Computed values

Calculations on CaCu3Ga2 [Cmmm] (wavelength: 555, thickness: 10) with GGA-PBEsol yield a smallest principal plasma frequency ħω_p of 5.60 eV, an ωp,mid/ωp,max (principal values) of 0.92, a power reflection coefficient at 555 nm of 61 %, a −Re(ε)/Im(ε) at a wavelength of 555 nm of 0.60, a perceptual lightness L* of 82 and a CIE a* of -1.
With r²SCAN, we obtain for Ni2In-type MnNiGa a maximum local magnetic moment of 3.76 μ_B, a saturation magnetization of 1.19 T, an absolute DOS spin polarization at EF of 3 % and a lowest energy among non-FM spin configurations, referenced to FM of 77 meV per magnetic atom.
Calculations on ilmenite-type ZnGeO₃ with r²SCAN yield an electron effective mass of 0.26 m_e.
Calculations on V₂B [I4/mcm, tetragonal] with GGA-PBE yield a volume of 10.5 A^3/atom.
With r²SCAN, we obtain for WMoO₆ [Pc, monoclinic] a theoretical bandgap of 2.18 eV.
With LDA (VWN), we obtain for half-Heusler ScNiSb (at 2.5 GPa) (remark: doubtful: the gap is so narrow that the bands may be inverted) an electron effective mass of 0.82 m_e.
With r²SCAN+rVV10, we obtain for LuSBr [Pmmn, orthorhombic] a volume of 27.5 A^3/atom.
With r²SCAN, we obtain for scheelite-type LuPO₄ a net spin moment of 0.00 Bohr magnetons per atom.
Calculations on cubic perovskite LiSrH₃ with GGA-PBEsol yield a crystallographic density Dx of 3.07 g cm⁻³. Measurements on it find a density of 2.877 g/cm³ (perovskite, X-ray powder diffraction).
Calculations on CuVO₃ [R3c, rhombohedral] with r²SCAN yield a crystallographic density Dx of 5.45 g cm⁻³, an E_hull (compound itself excluded from the hull) of 62 meV per atom and a cohesion energy of 5.27 eV per atom.
Calculations on Sc2C [R-3m] with r²SCAN yield a N(E) within ~0.2 eV of EF of 0.610 states/eV per atom, an average Fermi velocity of 1.926 10⁵ m/s, a direction-averaged Drude plasma frequency of 1.764 eV, a free-carrier plasma energy in the ab plane of 2.108 eV, a Drude plasma frequency for light polarized along c of 0.674 eV and a direction-averaged ρλ of 29.75 10⁻¹⁶ Ω m².
With Boltzmann equation in PET-MAD, on a structure that the potential relaxed and DFT didn't, we obtain for PtHf₂Se₃S₃ [P3m1, trigonal] (temperature: 300) an isotropic average of the lattice thermal conductivity κl at 300 K from MLP-based BTE calculations of 12.52 W m⁻¹ K⁻¹, a phonon thermal conductivity in the direction of highest conductivity at 300 K from Boltzmann transport calculations with an ML potential of 18.61 W m⁻¹ K⁻¹, a smallest principal value of the MLIP-based BTE lattice thermal conductivity tensor at 300 K of 0.33 W m⁻¹ K⁻¹, a MLIP-based Boltzmann-transport lattice thermal conductivity anisotropy (highest/lowest direction) at 300 K of 56.09, an average lattice thermal conductivity without isotope scattering at 300 K from the Boltzmann transport equation with a machine-learned interatomic potential of 12.85 W m⁻¹ K⁻¹ and a MLIP-BTE average phonon linewidth normalized by frequency at 300 K of 1.7 %.
Calculations on MgZnO₂ [P4̄m2, tetragonal] (+1.6% biaxial strain in the (100) plane) with GGA-PBE yield a theoretical bandgap of 1.77 eV. As measured, Mg0.5Zn0.5O (alloy) has a band gap of 4.5 eV (film, metastable solid solution).
Calculations on zinc-blende BP [F4̄3m, cubic] (-4.5% biaxial strain in the (111) plane) with GFN1-xTB (tight binding) yield a theoretical bandgap of 1.68 eV. In the lab, unstrained BP (F-43m) shows a band gap of 2.1 eV (indirect).
With GGA-PBEsol, we obtain for Nb2W2CN [P4mm] (remark: without LO-TO splitting) a maximum zone-center phonon frequency (no LO-TO splitting) of 651 cm⁻¹.
Calculations on CaC₂ [C2/m, monoclinic] with r²SCAN yield a crystallographic density Dx of 2.19 g cm⁻³, an E_hull (compound itself excluded from the hull) of 107 meV per atom and a cohesion energy of 5.90 eV per atom. In experiments on CaC2 (C11 tetragonal, I4/mmm), the density is 2.22 g/cm³.
Calculations on zinc-blende InP with SevenNet-0 (machine-learned potential) yield a volume of 26.4 A^3/atom. As measured, it has a volume of 25.41 Å³/atom (diffraction).
With GGA-PBEsol, we obtain for Li2PdH2 [I4/mmm] a N(E) within ~0.2 eV of EF of 0.093 states/eV per atom, a direction-averaged Drude plasma frequency of 3.386 eV, a free-carrier plasma energy in the ab plane of 4.077 eV, a Drude plasma frequency for light polarized along c of 1.079 eV, a direction-averaged ρλ of 33.44 10⁻¹⁶ Ω m² and a ρ0λ within the basal plane of 23.07 10⁻¹⁶ Ω m².
Calculations on In₂Al₂P₃As [R3m, rhombohedral] (-3.6% biaxial strain in the (0001) plane) with RPBE yield a theoretical smallest direct gap of 1.468 eV.
With r²SCAN+rVV10, we obtain for RbSeH [P4/nmm, tetragonal] a crystallographic density Dx of 3.61 g cm⁻³ and a cohesion energy of 2.76 eV per atom.
With G0W0@r²SCAN, before the exciton, we obtain for Cs₂CaSnCl₆ [Fm3̄m, cubic] a theoretical G0W0 band gap without excitonic effects of 5.81 eV.
With GGA-PBEsol, we obtain for BaPtSn₃ [I4mm, tetragonal] a bulk resistivity at room temperature of 20.8 μΩ-cm.
With r²SCAN, we obtain for LiLa(CN₂)₂ [P2₁/m, monoclinic] an optical dielectric constant of 3.89, a min ω_opt(Γ) of 74 cm⁻¹ and a highest zone-centre phonon wavenumber with the longitudinal-optical (LO) correction of 2226 cm⁻¹.
With r²SCAN, we obtain for Ba₂CoB₂O₆ [C2/m, monoclinic] a largest local magnetic moment (spin contribution) of 2.710 μ_B.